Within r2SCAN, YIn [Cmcm] is found to have an average volume per atom of 28 Å³/atom. As measured, YIn (Pm-3m) has a volume of 27.65 Å³/atom (diffraction).

RbOs2O6 [Fd-3m] was studied in r2SCAN, where its average volume per atom equals 14 Å³/atom. Experiment gives RbOs2O6 (Fd-3m) a volume of 14.34 Å³/atom (2 K, diffraction).

Within HSE06, orthorhombic perovskite PbZrO3 [#55] is found to have an average volume per atom of 14 Å³/atom. In experiments on it, the volume is 14.27 Å³/atom (100 K, diffraction).

Y3Zn4Sn2 [#12] was studied in r2SCAN, where its average volume per atom equals 22 Å³/atom.

Within vdW-DF-C09, H2MnO2 [#12] (ε_biax = -2% in the (001) plane) is found to have an average volume per atom of 8 Å³/atom. When unstrained H2MnO2 (P-3m1) is measured, the volume is 8.20 Å³/atom (300 K, diffraction).

Fe2NiRh [#139] was studied in r2SCAN, where its average volume per atom equals 12 Å³/atom.

Sn2GeSiO8 [#82] was studied in PBEsol, where its average volume per atom equals 10 Å³/atom.

MgBe3Se3Te [#25] was studied in TPSS, where its average volume per atom equals 21 Å³/atom.

Pd5Pt4 [#12] was studied in PBEsol, where its average volume per atom equals 15 Å³/atom.

ScTi2Se6 [#12] was studied in r2SCAN+rVV10, where its average volume per atom equals 23 Å³/atom.

Ba2PdO4 [#65] was studied in HSE06, where its average volume per atom equals 19 Å³/atom.

Sn2TeSe6 [#162] was studied in PET-OMat-S+D3(BJ) (machine-learned potential), where its average volume per atom equals 26 Å³/atom.

Within PBEsol, Mn2FePtCo2 [#99] is found to have an average volume per atom of 12 Å³/atom.

C12H8N6O2S [#15] was studied in r2SCAN+rVV10, where its average volume per atom equals 10 Å³/atom.

Tl3AsS4 [Pnma] was studied in r2SCAN+D4, where its average volume per atom equals 28 Å³/atom. In experiments on Tl3AsS4 (Pnma), the volume is 27.39 Å³/atom (diffraction).

Within r2SCAN+D3(BJ), Mg2TeS [#8] is found to have an average volume per atom of 27 Å³/atom.

Within r2SCAN, Tl2(IO3)3 [#2] is found to have an average volume per atom of 18 Å³/atom.

CrNb2CN2 [Immm] (+3% biaxial strain in the (010) plane) was studied in HSE06, where its average volume per atom equals 11 Å³/atom.

CuTe [P4/nmm] was studied in r2SCAN+D4, where its average volume per atom equals 23 Å³/atom. Experimentally, CuTe (Pmmn) has a volume of 21.37 Å³/atom (diffraction).

CuSnSb2 [#122] was studied in r2SCAN+rVV10, where its average volume per atom equals 29 Å³/atom.

Within r2SCAN, WRuPtPd [#47] is found to have an average volume per atom of 15 Å³/atom.

Rb2CaNpTe4 [#10] was studied in r2SCAN+rVV10, where its average volume per atom equals 38 Å³/atom.

Within r2SCAN, GaF2 [#15] is found to have an average volume per atom of 13 Å³/atom.

SrCuO2I [#63] was studied in r2SCAN, where its average volume per atom equals 21 Å³/atom.